Fe2Pt in No. 227, uudd state | r²SCAN | calculated band gap 0.00 eV
NiZrN2 in No. 166 | r²SCAN | volume 10.6 Å³/atom
NaCa2HgF8 in No. 47 | r²SCAN | electron mass (along b) 16 m_e | electron mass (along c) 18 m_e
CaZnSi2O6 clinopyroxene | r²SCAN | rms displacement along one axis at 298 K (Ca) 0.087 Å | rms displacement along one axis at 298 K (Zn) 0.077 Å | rms displacement along one axis at 298 K (Si) 0.063 Å | rms displacement along one axis at 298 K (O) 0.081 Å
CaCu2SiS4 in I-42m | r²SCAN (remark: signs depend on the cell's orientation) | ions' part of the Pockels coefficient (r41) 1.31 pm/V | ions' part of the Pockels coefficient (r63) 0.40 pm/V
HfN in No. 194, initial symmetry P63/mmc | GW (G0W0 from PBE) | calculated band gap 0.00 eV; vs lab value: HfN (Fm-3m): band gap 0 eV (a metal, no gap)
K3RbBeAs2 in No. 160 | SevenNet-l3i5+D3(BJ) (machine-learned potential) | volume 34.6 Å³/atom
PdGeSeS2 in No. 12, N-on-S substitution, 4i position, fractional coordinates 0.13, 0, 0.96 | r²SCAN+rVV10 with HSE06 band edges | emission width at 300 K (electron capture at charge 0) 0.24 eV
NaRhS2 in R-3m, temperature: 300 | self-consistent phonons (a learned potential corrected by r²SCAN, on DFT's structure as the potential relaxed it when warm) | lowest static frequency in the superlattice at 300 K by SCPH in a potential corrected to r2SCAN 47 cm⁻¹ | static frequency of the softest mode that doubles the cell at 300 K by SCPH in a potential corrected to r2SCAN 47 cm⁻¹ | static frequency of the lowest optical mode at Γ at 300 K by SCPH in a potential corrected to r2SCAN 130 cm⁻¹ | static frequency of the lowest optical mode at Γ, if it's polar, at 300 K by SCPH in a potential corrected to r2SCAN 130 cm⁻¹ | anharmonicity σ at 300 K by SCPH in a potential corrected to r2SCAN 0.2 | volume at 300 K by SCPH in a potential corrected to r2SCAN 17.89 Å³ per atom
ZrPtZn5(001) surface in No. 123, outermost layer a half-occupied layer of Pt, subsurface 2 Zn | r²SCAN | work function 4.15 eV
Zn4Si2O7(OH)2·H2O in Imm2 | r²SCAN shifted to the HSE06 gap | refractive index at long wavelengths 1.59 | electronic permittivity 2.53 | refractive index at 589 nm 1.60 | birefringence at long wavelengths 0.024 | birefringence at 589 nm 0.024 | Abbe number 59; vs lab value: refractive index 1.62 (hemimorphite, at 589 nm, mean index), size of the birefringence 0.022 (hemimorphite, single crystal, n_gamma minus n_alpha, natural mineral)
Ag2Mn2AlS6 in No. 12 | r²SCAN | states at the Fermi level per eV per atom of its element (Ag 4d) 0.046 | states at the Fermi level per eV per atom of its element (Mn 3d) 0.29 | states at the Fermi level per eV per atom of its element (Al 3p) 0.020 | states at the Fermi level per eV per atom of its element (S 3p) 0.20
Nd(HF)(BF4)2F in No. 11 | r²SCAN | distance to the next valence band 0.11 eV
Ba2Ni2Al in No. 71 | BEEF-vdW | volume 26.8 Å³/atom
Ti5TaAl4 in No. 123 | r²SCAN | states at the Fermi level per eV per atom of its element (Ti 3d) 0.83 | states at the Fermi level per eV per atom of its element (Ta 5d) 0.86 | states at the Fermi level per eV per atom of its element (Al 3p) 0.17
Mo4Al3 in No. 139 | HSE06 | calculated band gap 0.00 eV
BiNi4O8 in R-3 | r²SCAN+U | largest spin moment within a sphere 1.64 μB
SmRhP in I41md | r²SCAN | net magnetic moment 1.80 μB/atom
Cs2Na3TlI6 in No. 12 | r²SCAN+rVV10 | nearest neighbours (Na–I) 3.19 Å | nearest neighbours (Tl–I) 3.56 Å | nearest neighbours (Cs–I) 3.68 Å
La4Pd2O in I4/mmm | r²SCAN | resistivity times mean free path along worst axis 47.8 ×10⁻¹⁶ Ω m² | spin polarisation of current 12 %
NbSn2 in No. 140 | PET-OMat-S (machine-learned potential) | volume 22.9 Å³/atom; vs lab value: NbSn2 (Fddd): volume 22.12 Å³/atom (diffraction)
Bi0.48Ta0.35Pb0.17O1.77 glass | r²SCAN+rVV10 (remark: a learned potential made the glass) | density 8.363 g/cm³ | Young's modulus 51.193 GPa | mean coordination of the cations 5.521 | mean bond length 2.226 Å | formation energy -2.095 eV/atom
MgFe2B2 in I4/mmm | TM (remark: not the ground state) | volume 9.8 Å³/atom
Ba2CaH6 in Fm-3m | DD-r²SCANH with spin-orbit coupling | excess of the least direct gap over the band gap by DD-r2SCANH 0.09 eV
Nb2WSe2S4 in No. 8 | r²SCAN+D4 | barrier to sliding 1.75 meV/Å² | barrier to sliding, at the harder gap if there are two 1.75 meV/Å²
In2AlBAs4 in No. 38, under 1 GPa | r²SCAN | longest distance from B to its first shell of neighbours 2.307 Å | change in volume -1.363 %
V2RuB2 in No. 127 | r²SCAN + spin-orbit coupling | orbital moments (spins along c, V) 0.003 μB | orbital moments (spins along a, V) 0.001 μB
AuOF in R-3, at 600 K | r²SCAN | frequency below which heat is carried in 100 nm grains (50%) 28 cm-1 | frequency below which heat is carried in 100 nm grains (90%) 73 cm-1
WSeTe in C2/m, -1% biaxial strain in the (100) plane | vdW-DF-cx | volume 23.2 Å³/atom
Ta2SiTe4 in P21/c | r²SCAN+rVV10 | electrons per atom (filled shells, Ta 5d) 4.2 | band centre from the valence band top (filled shells, Ta 5d) -2.90 eV | electrons per atom (filled shells, Si 3p) 2.7 | electrons per atom (filled shells, Te 5s) 1.8 | band centre from the valence band top (filled shells, Te 5s) -11.75 eV | electrons per atom (filled shells, Te 5p) 4.1
Cu3Ga2 in No. 164 | RPA@r²SCAN | formation energy -0.07 eV/atom
ordered GeSe0.75Te0.25 in No. 6 | LDA | calculated band gap 0.43 eV